formula	symmetry	system	theory	result	lab value
Cu4TiTe4	I-42m	at 4 GPa	r2SCAN	lattice constant a 5.828 Å; lattice constant c 11.87 Å; density 6.694 g/cm³; mean distance to the nearest neighbour 2.534 Å; shortest distance from Cu to its first shell of neighbours 2.513 Å; longest distance from Cu to its first shell of neighbours 2.800 Å	-
Eu2O2(SO4)	C2/c	-	PBE+D3	lattice constant a 13.683 Å; lattice constant b 4.225 Å; lattice constant c 8.200 Å; cell angle β 107.84 degrees	-
Co3Pt5	Cmmm	spin polarization neglected	r2SCAN	lattice constant a 7.656 Å; lattice constant b 7.438 Å; lattice constant c 3.785 Å; density 17.75 g/cm³; mean distance to the nearest neighbour 2.606 Å	-
BiSSbTe2	Cm	-	PBEsol	lattice constant a 18.81 Å; lattice constant b 4.198 Å; lattice constant c 7.543 Å; density 6.953 g/cm³; mean distance to the nearest neighbour 2.802 Å; β of the conventional cell 97.61 °	-
ClCsF	I4/mmm	-	r2SCAN	lattice constant a 4.257 Å; lattice constant c 19.04 Å; density 3.608 g/cm³; mean distance to the nearest neighbour 2.477 Å	-
BaSeSrTe	R3m	-	HSE06	lattice constant a 4.701 Å; lattice constant c 23.14 Å; density 4.853 g/cm³; mean distance to the nearest neighbour 3.272 Å	-
Pb2S4SnZn	P4/mmm	-	r2SCAN	lattice constant a 4.108 Å; lattice constant c 11.48 Å; density 6.230 g/cm³; mean distance to the nearest neighbour 2.640 Å	-
GaIn2SeTe2	I4mm	-	r2SCAN	lattice constant a 4.277 Å; lattice constant c 17.77 Å; density 6.471 g/cm³; mean distance to the nearest neighbour 2.886 Å; shortest distance between two atoms 2.795 Å	-
Ga3LaZn	I-4m2	-	PBEsol	lattice constant a 4.301 Å; lattice constant c 10.42 Å; density 7.125 g/cm³; mean distance to the nearest neighbour 2.659 Å	-
SrMoO3	Imma	+0.75% uniaxial strain along [001]	PBEsol	lattice constant a 5.563 Å; lattice constant b 7.889 Å; lattice constant c 5.630 Å; density 6.226 g/cm³; mean distance to the nearest neighbour 2.127 Å; shortest distance from Mo to its first shell of neighbours 1.974 Å	unstrained SrMoO3 (perovskite, Pm-3m): density = 6.12 g/cm³ (from unit-cell volume)
As2In2Sr	P63/mmc	-	vdW-DF2	lattice constant a 4.437 Å; lattice constant c 18.749 Å	a = 4.222, c = 18.11 Å (hexagonal EuIn2P2 type, single crystal, 200 K, single-crystal X-ray diffraction)
GaBP2	P-4m2	Si substituting for P, 1 in 16	r2SCAN	lattice constant a 3.475 Å; lattice constant c 5.188 Å; mean distance from the doped site to its 4 nearest neighbours 2.205 Å; change in volume per atom 0.167 %	-
AlAuV	Cmcm	-	r2SCAN	lattice constant a 4.414 Å; lattice constant b 7.653 Å; lattice constant c 5.630 Å; density 9.599 g/cm³; mean distance to the nearest neighbour 2.638 Å; mean distance from V to its 14 nearest neighbours 2.899 Å	-
FrI3Rb2	P-3m1	-	r2SCAN	lattice constant a 5.342 Å; lattice constant c 13.20 Å; density 3.943 g/cm³; mean distance to the nearest neighbour 3.755 Å; mean distance from I to its 6 nearest neighbours 3.791 Å	-
H2O2Sr	Pnma	-	HSE06	lattice constant a 9.971 Å; lattice constant b 3.932 Å; lattice constant c 6.051 Å	-
FeGaIn	Pmmm	FM state	PBEsol	lattice constant a 2.788 Å; lattice constant b 4.021 Å; lattice constant c 4.468 Å; density 7.970 g/cm³; mean distance to the nearest neighbour 2.509 Å	-
CFeY2	Immm	(001) in-plane biaxial strain of +1%	PBEsol	lattice constant a 3.534 Å; lattice constant b 3.668 Å; lattice constant c 12.49 Å; density 5.038 g/cm³; mean distance to the nearest neighbour 2.121 Å; shortest distance from Fe to its first shell of neighbours 1.834 Å	-
Al2CS	P-4m2	P = 1.5 GPa	r2SCAN	lattice constant a 3.427 Å; lattice constant c 5.103 Å; density 2.716 g/cm³; mean distance to the nearest neighbour 2.058 Å; shortest distance from C to its first shell of neighbours 1.966 Å; longest distance from C to its first shell of neighbours 1.966 Å	-
Hf2S2SeTe	Pm	-	r2SCAN+D3(BJ)	lattice constant a 6.273 Å; lattice constant b 3.735 Å; lattice constant c 6.465 Å; density 6.880 g/cm³; mean distance to the nearest neighbour 2.610 Å; mean distance from Hf to its 6 nearest neighbours 2.653 Å	-
C8H12P4	P-1	P = 1.5 GPa	rVV10	lattice constant a 5.385 Å; lattice constant b 6.331 Å; lattice constant c 7.975 Å; density 1.472 g/cm³; mean distance to the nearest neighbour 1.263 Å; shortest distance from C to its first shell of neighbours 1.094 Å	-
AgCuHgSe2SnTe2	C2	-	r2SCAN	lattice constant a 8.745 Å; lattice constant b 12.05 Å; lattice constant c 6.191 Å; density 6.435 g/cm³; mean distance to the nearest neighbour 2.551 Å; β of the conventional cell 134.4 °	-
FeNi9Zn2	P4/mmm	P = 2.5 GPa	r2SCAN	lattice constant a 3.516 Å; lattice constant c 10.52 Å; density 9.131 g/cm³; mean distance to the nearest neighbour 2.471 Å; shortest distance from Zn to its first shell of neighbours 2.485 Å; longest distance from Zn to its first shell of neighbours 2.506 Å	-
CoIrLaSi2	I-4m2	nickel at the cobalt position, substituted fraction x = 1/5	r2SCAN	lattice constant a 4.031 Å; lattice constant c 10.43 Å; mean distance from the doped site to its 4 nearest neighbours 2.397 Å; change in volume per atom 0.117 %	-
Ni2CuSn	Fm-3m	-	r2SCAN	lattice constant a 5.916 Å; density 9.612 g/cm³; mean distance to the nearest neighbour 2.562 Å	a = 5.934 Å (D0_3)
ZnSb2O6 (zinc antimonate)	C2/m	P = 10 GPa	HSE06	lattice constant a 9.714 Å; lattice constant b 3.752 Å; lattice constant c 6.305 Å; density 6.559 g/cm³; mean distance to the nearest neighbour 1.903 Å; shortest distance from Zn to its first shell of neighbours 1.940 Å	ZnSb2O6 (ordonezite, P42/mnm) at ambient pressure: density = 6.64 g/cm³
Ge4Ni5PdPt	P3m1	-	r2SCAN	lattice constant a 3.927 Å; lattice constant c 11.14 Å	-
MgZn2Se2Te	P3m1	-	HSE06	lattice constant a 4.192 Å; lattice constant c 20.65 Å; density 4.658 g/cm³; mean distance to the nearest neighbour 2.538 Å	-
BiKP2S6	P21	-	HSE06	lattice constant a 6.711 Å; lattice constant b 7.709 Å; lattice constant c 10.03 Å	-
BaO5Sm2Zn	Pnma	-	HSE06+D3	lattice constant a 12.424 Å; lattice constant b 5.746 Å; lattice constant c 7.128 Å	a = 12.575, b = 5.804, c = 7.198 Å (diffraction, on the paper's own axes)
Mg2O8Sb2Sr	R-3	-	HSE06	lattice constant a 5.177 Å; lattice constant c 22.89 Å; density 4.760 g/cm³; mean distance to the nearest neighbour 1.989 Å; shortest distance from O to its first shell of neighbours 1.850 Å; longest distance from O to its first shell of neighbours 2.076 Å	-
LaNi	P21/m	-	r2SCAN	lattice constant a 3.824 Å; lattice constant b 4.319 Å; lattice constant c 5.833 Å; density 7.208 g/cm³; mean distance to the nearest neighbour 2.819 Å; mean distance from La to its 7 nearest neighbours 3.002 Å	-
half-Heusler NiSbTi	-	-	optB88-vdW	lattice constant a 5.946 Å	a = 5.872 Å (diffraction)